DFT results

Task: estimate the r2SCAN+rVV10 with HSE06 band edges result for fcc Ag(111) on top of pyrochlore Ca<sub>2</sub>Nb<sub>2</sub>O<sub>7</sub>(110) (remark: this method failed a lab check: a barrier's change between two metals on one substrate).
Answer: n-type barrier height 0.963 eV and p-type barrier height 1.96 eV

Q: What does r2SCAN meta-GGA give for Hf2TaIr in P4/mmm?
A: The N(E<sub>F</sub>) is 0.75 per eV per atom.

Q: What does r2SCAN meta-GGA give for yttrium zirconium oxide (YZr<sub>5</sub>O<sub>12</sub>) in P1, No. 1?
A: The Zr–O nearest-neighbor distance is 2.00 Å and the Y–O nearest-neighbor distance is 2.23 Å.

Task: estimate the r2SCAN meta-GGA result for a (110)-oriented intermetallic Pd<sub>3</sub>In surface in Pm-3m, No. 221 (terminated by a half layer of Pd over PdIn).
Answer: average surface stress (f<sub>xx</sub> + f<sub>yy</sub>)/2 (positive in tension) 1.1 N/m

Task: estimate the HLE17 result for rubidium potassium sulfide (RbKS) in F-43m, No. 216 (remark: doubtful).
Answer: hole eff. mass (directional harmonic avg.) 3.924 m_0

Task: estimate the HSE06 hybrid DFT result for potassium palladium scandium oxide (K<sub>3</sub>PdSc<sub>2</sub>O<sub>6</sub>) in C2/m, No. 12.
Answer: computed energy gap 2.5 eV

Q: What does PBEsol+SOC give for a Fe dopant on a Mo site (Fe<sub>Mo</sub>) (site 3 of 4) in Mo2 S1 Se3 in Pmm2, No. 25 (sublattice concentration 1/8)?
A: The total spin moment per cell is 2.002 μB, the highest spin magnetic moment among all atomic sites is 1.916 μB and the maximum absolute local orbital moment is 0.018 μB.

Task: estimate the revPBE result for akimotoite (magnesium metasilicate).
Answer: volume 9 Å^3/atom
Experimentally, it has a volume of 8.75 Å³/atom (diffraction).

Task: estimate the r2SCAN meta-GGA result for intermetallic YPd<sub>5</sub>Al<sub>7</sub> in Imm2, No. 44.
Answer: Drude plasma frequency 3.10 eV, r.m.s. Fermi speed 4.34 ×10⁵ m/s, figure of merit ρ<sub>0λ</sub> 25.0 ×10⁻¹⁶ Ω m², minimum unscreened plasma frequency 2.37 eV, ω<sub>p</sub>,max 3.99 eV and resistivity × MFP along the best axis 17.5 ×10⁻¹⁶ Ω m²

Task: estimate the r2SCAN meta-GGA result for As1 S2 Sc4 in Cmcm, No. 63.
Answer: absorption cross section per unit volume of a small sphere in water from 400 to 700 nm 25 μm²/μm³ and absorption cross section per unit volume of a small sphere in water from 700 to 1350 nm 8.5 μm²/μm³

Task: estimate the r2SCAN meta-GGA result for intermetallic ThZrRe<sub>4</sub> in P-3m1, No. 164 (spin polarisation off).
Answer: bulk modulus B<sub>0</sub> 231 GPa

Q: What does r2SCAN meta-GGA give for lanthanum platinum germanide (La<sub>3</sub>PtGe<sub>3</sub>) in C2/m, No. 12?
A: The volume is 25 Å^3/atom.

Task: estimate the r2SCAN+rVV10 result for potassium actinium protactinium sulfide (K<sub>3</sub>Ac<sub>3</sub>PaS<sub>8</sub>) in R-3m, No. 166.
Answer: computed smallest direct band-gap energy E<sub>g</sub>,dir 0.71 eV and bandgap calculated with spin–orbit coupling (SOC) 0.58 eV

Q: What does r2SCAN+SOC give for yttrium silver tin sulfide (Y<sub>3</sub>Ag<sub>3</sub>SnS<sub>8</sub>) in R-3m, No. 166 (remark: The undoped crystal's own electrons and holes change the coefficient by 10 μV/K or more up to 10¹⁹ per cm³ at 600 K and up to 10²⁰ at 900 K, and the second set's often at heavier doping and lower temperature too. Those values, of which some even have their sign reversed, hang on the gap, and on giving electrons and holes the same relaxation time. r2SCAN usually makes a gap too narrow. HSE06 gives these bands a gap of 1.05 eV)?
A: The undoped Seebeck coefficient at 300 K is -96 μV K⁻¹, the undoped Seebeck coefficient at 600 K is -48 μV K⁻¹ and the undoped Seebeck coefficient at 900 K is -39 μV K⁻¹.

Task: estimate the HSE06 hybrid DFT result for an Ag dopant on a Pb site (Ag<sub>Pb</sub>) (6-fold site) in red lead (Pb<sub>3</sub>O<sub>4</sub>) (sublattice concentration 1/12) (remark: doubtful: it includes the strain energy of another functional's geometry).
Answer: substitution energy 4.5 eV

Q: What does r2SCAN meta-GGA give for scandium copper silicide (ScCuSi) in P-62m, No. 189?
A: The shear modulus of elasticity is 84 GPa and the elastic modulus is 204 GPa.

Q: What does DFT (PBEsol) give for thallium silver mercury telluride (Tl<sub>4</sub>Ag<sub>2</sub>Hg<sub>5</sub>Te<sub>8</sub>) in P-1, No. 2?
A: The enthalpy of formation is -0.1 eV/atom.

Q: What does HSE06 hybrid DFT give for a Si dopant on a Ta site (Si<sub>Ta</sub>) in amorphous tantalum-oxygen (28.6 at.% Ta and 71.4 at.% O) (remark: this method missed its lab check; a learned potential made the glass; only 3 of 6 sites gave a value)?
A: The site-to-site standard deviation of the vertical transition level (0 → -1) relative to the valence band maximum is 0.27 eV and the site-to-site standard deviation of the vertical transition level (-3 → -2) relative to the valence band maximum is 0.41 eV.

Task: estimate the r2SCAN+rVV10 result for CsPuBr5 in P-1.
Answer: energy above the ground-state hull 38 meV per atom, cohesive energy (E<sub>coh</sub>) 3.45 eV/atom, volumetric mass density 5.12 g/cm³ and spin-orbit-corrected formation energy per atom -1.763 eV/atom

Q: What does r2SCAN meta-GGA give for Ba2Nb2O7 in C2/m (at 300 K)?
A: The percentage ratio of third-order to harmonic forces under classical thermal sampling is 16, the four-phonon percentage of the total scattering rate of heat-carrying phonons is 26 and the percentage of κ<sub>lat</sub> carried by phonon coherences is 15.

Task: estimate the r2SCAN meta-GGA result for intermetallic W<sub>2</sub>Co<sub>3</sub>Al in Cmmm, No. 65 ((001)-plane biaxial strain: -1.2%).
Answer: lowest Γ-point phonon frequency excluding acoustic modes (imaginary reported as negative) 63.73 cm-1

Q: What does r2SCAN meta-GGA give for intermetallic Mg<sub>3</sub>Au in P6<sub>3</sub>cm, No. 185?
A: The unscreened free-carrier plasma energy ħω_p is 5.42 eV, the smallest eigenvalue of the unscreened plasma frequency tensor is 4.66 eV, the quasi-static Q<sub>LSPR</sub> (−ε<sub>1</sub>/ε<sub>2</sub>) at 633 nm is 0.65, the total solar absorptance of an opaque surface is 28 %, the luminous transmittance T<sub>lum</sub> for a 10 nm thin film is 18 % and the average interband dielectric loss factor ε″ over the 800–2500 nm band is 35.

Task: estimate the r2SCAN meta-GGA result for strontium nickel zirconium sulfide (SrNiZrS<sub>3</sub>) in Cmcm, No. 63.
Answer: V<sub>zz</sub>(Sr) 2.24 ×10²¹ V/m², η<sub>Q</sub>(Sr) 0.65, magnitude of the Sr quadrupole coupling constant 16.6 MHz, highest NQR transition frequency for Sr 2.66 MHz, V<sub>zz</sub>(Ni) 1.55 ×10²¹ V/m² and η<sub>Q</sub>(Ni) 0.90

Q: What does r2SCAN meta-GGA give for Al2 As3 P1 Sr3 in C2, No. 5 (under uniaxial strain of +2.4% in the [100] direction, other dimensions fixed) (remark: without LO-TO splitting)?
A: The highest Γ-point phonon frequency is 384 cm-1.

Q: What does r2SCAN meta-GGA give for intermetallic Mg<sub>2</sub>ZnIn<sub>3</sub> in Cm, No. 8?
A: The average net Bader charge per Mg atom is 1.44 e, the average net Bader charge per Zn atom is -0.69 e and the average net Bader charge per In atom is -0.73 e.

Q: What does r2SCAN+U give for magnesium indium uranium chloride (MgInUCl<sub>6</sub>) in P-31c, No. 163?
A: The Mg–Cl nearest-neighbor distance is 2.53 Å, the U–Cl nearest-neighbor distance is 2.78 Å and the In–Cl nearest-neighbor distance is 3.20 Å.

Task: estimate the r2SCAN meta-GGA result for intermetallic RhAu<sub>3</sub>Zn<sub>4</sub> in P4/mmm, No. 123.
Answer: Rh 4d projected DOS at the Fermi level (states/eV per Rh atom) 0.40, Au 5d projected DOS at the Fermi level (states/eV per Au atom) 0.053 and Zn 3d projected DOS at the Fermi level (states/eV per Zn atom) 0.007

Q: What does r2SCAN+rVV10 give for C<sub>7</sub>H<sub>7</sub>ClCuNO in P2<sub>1</sub>/c, No. 14?
A: The enthalpy of formation is -0.2 eV/atom.

Task: estimate the r2SCAN meta-GGA result for Ge1 Si5 in P3m1, No. 156 (at 1 gigapascals).
Answer: volume 20 Å^3/atom

Task: estimate the HSE06+SOC result for hole transport in lanthanum tin oxide (La<sub>2</sub>SnO<sub>5</sub>) in Pbam, No. 55.
Answer: Seebeck coefficient (1e+18 cm⁻³ doping, 900 K) 782 μV K⁻¹, Seebeck coefficient (1e+19 cm⁻³ doping, 900 K) 584 μV K⁻¹, Seebeck coefficient (1e+20 cm⁻³ doping, 900 K) 386 μV K⁻¹ and Seebeck coefficient (1e+21 cm⁻³ doping, 900 K) 194 μV K⁻¹

Q: What does r2SCAN meta-GGA give for calcium bismuth tantalate (CaBi<sub>2</sub>Ta<sub>2</sub>O<sub>9</sub>) in Cmc2<sub>1</sub>, No. 36?
A: The electron band mass is 0.88 m_0.

Task: estimate the r2SCAN meta-GGA result for intermetallic Mg<sub>2</sub>Ag<sub>3</sub>Zn in Cmmm, No. 65.
Answer: Re ε<sub>r</sub> at 633 nm wavelength -9.5 and imaginary part of the dielectric function at 633 nm 11